Computed values

| crystal | space group | system | theory | remark | result | experiment |
|---|---|---|---|---|---|---|
| K1 S3 | P2$_{1}$/c, monoclinic | - | r²SCAN+rVV10 shifted to the HSE06 gap | - | direct absorption onset at α = 1 μm⁻¹ 2.77 eV; computed offset of the absorption onset above the band gap 0.21 eV; direct absorption onset at α = 10 μm⁻¹ 2.88 eV; α at 589 nm (direct transitions only) 0.00 per μm; ideal PCE at 0.5 μm absorber thickness (direct transitions only) 7.0 % | - |
| Pu1 Se2 Tl1 | R$\bar{3}$m, rhombohedral | - | r²SCAN+rVV10 | - | energy above the hull (EAH) 0.0 meV atom⁻¹; cohesive energy of the solid 4.26 eV atom⁻¹; ρ$_{calc}$ 8.42 g/cm^3; formation energy E$_{f}$ calculated with spin–orbit coupling (SOC) -1.340 eV atom⁻¹ | - |
| SbSeCl | C2/m | +3% biaxial strain in the (100) plane | r²SCAN+rVV10 | - | energy difference ΔE with respect to the unstrained lattice 6.972 meV atom⁻¹; mean in-plane normal stress in the tension-positive convention 1.302 GPa | - |
| Cd2 Hg1 Se2 Te1 | P3m1, trigonal | - | SCAN | - | 589 nm reflectivity 28.41 %; index of refraction n for 589 nm light 3.156; extinction coefficient at 589 nm 0.602; index of refraction n for 193 nm light 1.819; extinction coefficient at 193 nm 1.624 | - |
| In9 Pd4 Sc11 | Cmmm, orthorhombic | - | r²SCAN | - | net magnetization 0.016 T; electron spin polarisation at ε$_{F}$ -2 % | - |
| AuZn2Ga | P4/mmm | (110) surface, 12.3 Å film | HSE06 | - | computed energy band gap 0.00 eV | - |
| Al7 La2 Mg1 | P$\bar{4}$m2, tetragonal | - | r²SCAN | - | size of the Mg NMR quadrupolar coupling C$_{Q}$ 5.39 MHz; frequency of the uppermost Mg NQR line 1.62 MHz | - |
| Au1 Cs1 O1 | I4/mmm, tetragonal | - | HSE06 | - | volume per atom 27.6 A^3/atom | volume = 26.54 Å³/atom (diffraction) |
| Cu3 Si1 Y2 | Pmm2, orthorhombic | - | r²SCAN | - | imaginary part of the interband dielectric function at 3 eV 6.1; imaginary part of the interband dielectric function at 5 eV 8.1 | - |
| GaSn4Sb5 | R3m | - | r²SCAN+rVV10 shifted to the HSE06 gap | - | computed offset of the absorption onset above the band gap 0.64 eV; direct absorption onset at α = 10 μm⁻¹ 1.50 eV; α at 589 nm (direct transitions only) 24 per μm; ideal PCE at 0.5 μm absorber thickness (direct transitions only) 9.0 % | - |
| Au1 Cu1 Hf1 | P4/mmm, tetragonal | - | r²SCAN | - | reflectivity (450 nm) 48 %; reflectivity (550 nm) 50 %; reflectivity (633 nm) 51 %; reflectivity (650 nm) 50 % | - |
| F5 Mn1 | Pbcm, orthorhombic | - | r²SCAN+U+rVV10 | - | net magnetization 0.31 T | - |
| Cd4 S1 Se3 | Pm, monoclinic | - | HSE06 | - | a-axis lattice constant 7.010 angstrom; unit cell dimension b 4.301 angstrom; unit-cell parameter c 7.454 angstrom; ρ$_{calc}$ 5.310 g/cm^3; average nearest-neighbor distance ⟨d$_{NN}$⟩ 2.605 angstrom; lattice angle β of the conventional cell 90.02 degrees | - |
| Al5 Mn2(11$\bar{2}$0) surface | P6$_{3}$/mmc, hexagonal | - | r²SCAN | - | surface energy σ 1.52 J m⁻² | - |
| Mg1 O4 Zn3 | Pmn2$_{1}$, orthorhombic | N$_{\mathrm{O}}$, site 2a at 0 0.17 0.62 | r²SCAN with HSE06 band edges | further charges may be stable | number of unpaired electrons (q = 0) 1; number of unpaired electrons (q = -1) 0.00 | - |
| Au2 Ca1 Ga2 | I4/mmm, tetragonal | - | r²SCAN | - | Ga–Ga nearest-neighbor distance 2.49 angstrom; nearest-neighbour Au–Ga distance 2.59 angstrom; nearest-neighbour Ca–Au distance 3.39 angstrom | - |